First-principles data

Formula	Symmetry	System	experiment	Functional	Remark	Result
ZnRb₂Cs₂As₂	R3̄m	-	-	r2SCAN+rVV10	-	ΔE_hull 2 meV atom⁻¹; cohesive energy 2.15 eV/atom; theoretical density 3.65 g/cm3
La₀.₂₅Y₀.₇₅VO₄	I4₁/amd	chemically disordered alloy	-	hybrid DFT (HSE06)	-	conduction band edge near k = (0, 0, 0.19) relative to the VBM 4.64 eV
TlLiCs₂Cl₆	Fm3̄m	-	-	r2SCAN+rVV10	-	electron effective mass m* 0.50 m_e
HoN (holmium mononitride)	Fm3̄m	free holes	-	r2SCAN + SOC	The undoped crystal's own electrons and holes change the coefficient by 10 μV/K or more up to 10¹⁹ per cm³ at 600 K and up to 10²⁰ at 900 K, and the second set's often at heavier doping and lower temperature too. Those values, of which some even have their sign reversed, hang on the gap, and on giving electrons and holes the same relaxation time. r2SCAN usually makes a gap too narrow. In the DFT code and without spin-orbit coupling, HSE06 gives these bands a gap of 0.89 eV	absolute Seebeck coefficient S(T = 900 K) at doping level N = 1e+18 cm⁻³ -123 uV/K; absolute Seebeck coefficient S(T = 900 K) at doping level N = 1e+19 cm⁻³ 72 uV/K; absolute Seebeck coefficient S(T = 900 K) at doping level N = 1e+20 cm⁻³ 278 uV/K; absolute Seebeck coefficient S(T = 900 K) at doping level N = 1e+21 cm⁻³ 151 uV/K
AlVO4	C2/m	-	-	DFT (r2SCAN)	doubtful: two programs disagree under PBEsol	hole eff. mass (directional harmonic avg.) 3.508 m_e
Pd₇Sr₃Si₂	C2/m	neutral Si monovacancy (VSi), vs. pure elements, 36 atoms/cell	-	hybrid DFT (HSE06)	doubtful: it includes the strain energy of another functional's geometry	energy of formation 1.43 eV
Te4O4Se3S	Cm	-	-	HSE06+D3(BJ)	-	hole eff. mass (directional harmonic avg.) 0.490 m_e; maximum zone-centre vibrational frequency of the computational cell 646.1 cm^-1; mixing enthalpy with respect to P21/m TeOSe and P21/m TeOS 1.243 meV atom⁻¹
Zn₄NiCa	Pmma	-	-	DFT (r2SCAN)	-	11 component of the elastic stiffness tensor in Voigt notation 87.1 GPa; 12 component of the elastic stiffness tensor in Voigt notation 68.9 GPa; 13 component of the elastic stiffness tensor in Voigt notation 54.3 GPa; 22 component of the elastic stiffness tensor in Voigt notation 103 GPa; 23 component of the elastic stiffness tensor in Voigt notation 46.5 GPa; 33 component of the elastic stiffness tensor in Voigt notation 89.0 GPa
PtPd₂MgO₆	Cmmm	Pd self-interstitial (Pdᵢ), equilibrated with the crystal's decomposition phases	-	r2SCAN with HSE06 band edges	further charges may be stable	E_form at the VBM (q = +1) 4.48 eV
CrOCl (chromium(III) oxychloride)	Pmmn	-	-	r2SCAN+U+rVV10 shifted to the HSE06 gap	-	absorption threshold for vertical transitions at α = 1 μm⁻¹ 3.53 eV; calculated onset–gap separation (E_onset − E_gap) 0.24 eV; absorption threshold for vertical transitions at α = 10 μm⁻¹ 4.31 eV; α_direct at λ = 589 nm 0.00 per μm; theoretical maximum power conversion efficiency of a 0.5 μm thick solar cell from direct absorption 1.1 %
Al₃Co₂Fe(103) surface	P4/mmm	outermost layer Al3Co2Fe, subsurface Al3Co2Fe	-	DFT (r2SCAN)	-	WF 4.65 eV
Ac₄N₃	R3̄m	-	-	r2SCAN+rVV10	-	V/N 24.6 A^3/atom
RbSbO₂	C2/c	free holes	-	HSE06 + SOC	-	absolute Seebeck coefficient S(T = 300 K) at doping level N = 1e+18 cm⁻³ 731 uV/K; absolute Seebeck coefficient S(T = 300 K) at doping level N = 1e+19 cm⁻³ 533 uV/K; absolute Seebeck coefficient S(T = 300 K) at doping level N = 1e+20 cm⁻³ 335 uV/K; absolute Seebeck coefficient S(T = 300 K) at doping level N = 1e+21 cm⁻³ 142 uV/K
PdKCsH₂	I4mm	neutral H monovacancy (VH) (5-fold site), 25-site supercell	-	hybrid DFT (HSE06)	-	calculated largest gap near E_F 0.894 eV; calculated energy gap between occupied and unoccupied states 0.894 eV; net spin magnetization integrated over the cell 1 μB; highest spin magnetic moment among all atomic sites 0.173 μB
C₈H₆Cu₂I₂N₂	P2₁/c	-	-	r2SCAN+rVV10	-	m_h* along a 1.9 m_e
GaIr₂Ca₈	C2/m	-	-	DFT (r2SCAN)	elastically unstable	46 component of the elastic stiffness tensor in Voigt notation -4.2 GPa
Co₄TiSc	F4̄3m	-	-	DFT (r2SCAN)	-	site-averaged Co spin moment (incl. induced contributions) 0.98 μB
GaAlN₂	P4̄m2	superlattice period 4 + 4	-	G0W0+BSE	-	index of refraction n at a wavelength of 589 nm accounting for electron-hole attraction 2.191
InTi₄Zr	Cmmm	-	-	DFT (r2SCAN)	-	shear modulus μ 40.8 GPa; E 108 GPa; ν 0.32; theoretical density 5.80 g/cm3; bulk modulus B 100 GPa; universal anisotropy 3.4
P63/mmc WS2(0001) on Pcca BiGaO3(010)	-	-	-	r2SCAN+rVV10	-	work of separation W_sep 0.23 J/m2; minimum distance across the interface d_min 3.52 Å; dipole potential step across the interface 0.07 eV
GaCrV	I4mm	-	-	DFT (r2SCAN)	-	effective valence band density of states (300 K) 7.5e+19 cm^-3; energy offset ΔE to the next same-spin valence band 1.04 eV; splitting between the highest spin-up and highest spin-down valence states 0.50 eV
C26H22N4O10Zn2	P-1	-	-	r2SCAN + SOC	-	VB spin splitting 0.00 meV; valence-band spin-splitting strength α_v 0.00 eV Å; spin-orbit-induced spin splitting in the conduction band 0.00 meV; coefficient α of the linear-in-k spin splitting in the conduction band 0.00 eV Å
LaPt2Zn	Pmmn	-	-	DFT (r2SCAN)	-	La 5d projected DOS at the Fermi level (states/eV per La atom) 0.46; La 4f projected DOS at the Fermi level (states/eV per La atom) 0.059; Pt 5d projected DOS at the Fermi level (states/eV per Pt atom) 0.15; Zn 3d projected DOS at the Fermi level (states/eV per Zn atom) 0.009
Li2CaNb2O7	Imm2	-	-	r2SCAN shifted to the HSE06 gap	-	n(0) 2.06; high-frequency relative permittivity 4.25; index of refraction at 589 nm 2.12; zero-frequency electronic birefringence Δn(0) 0.065; birefringence Δn at 589 nm 0.070; Abbe value 27
SnAl₃Pd₂	Pn3̄m	-	-	hybrid DFT (HSE06)	-	incompressibility 116 GPa
K₂NaAlF₆ (dipotassium sodium hexafluoroaluminate)	Fm3̄m	mobile electrons	-	r2SCAN + SOC	-	absolute Seebeck coefficient S(T = 300 K) at doping level N = 1e+18 cm⁻³ -414 uV/K; absolute Seebeck coefficient S(T = 300 K) at doping level N = 1e+19 cm⁻³ -222 uV/K; absolute Seebeck coefficient S(T = 300 K) at doping level N = 1e+20 cm⁻³ -73 uV/K
AgBa	Pnma	-	-	DFT (r2SCAN)	-	44 component of the elastic stiffness tensor in Voigt notation 14.2 GPa; 55 component of the elastic stiffness tensor in Voigt notation 11.6 GPa; 66 component of the elastic stiffness tensor in Voigt notation 12.2 GPa
In₂CaP₂	P6₃/mmc	-	volume = 24.39 Å³/atom (90 K, diffraction)	r2SCAN+rVV10	-	V/N 24.5 A^3/atom
La3Ir7Cu2	R-3m	-	-	DFT (r2SCAN)	-	zz component of the Cu electric-field-gradient tensor in its principal axis system -4.86 ×10²¹ V/m²; η_Q(Cu) 0.00; absolute value of the nuclear quadrupole coupling constant of copper 25.9 MHz; highest-frequency Cu NQR line 12.9 MHz
Sr2Ir2Zn3Ga	Cm	-	-	DFT (r2SCAN)	-	number of electrons in occupied 5d states per Ir atom 8.6; barycentre of the filled part of the Ir 5d band referenced to the Fermi energy -2.29 eV; number of electrons in occupied 3d states per Zn atom 10; barycentre of the filled part of the Zn 3d band referenced to the Fermi energy -7.22 eV; number of electrons in occupied 4s states per Ga atom 1.5; barycentre of the filled part of the Ga 4s band referenced to the Fermi energy -6.53 eV
CsCl-type MnNi	-	-	MnNi (L1_0, P4/mmm): band gap = 0 eV (a metal, no gap)	HSE12	-	calculated E_gap 0.00 eV
MnH₂Se₂	C2/m	-	-	hybrid DFT (HSE06)	-	calculated spin-resolved band gap (one channel) 1.61 eV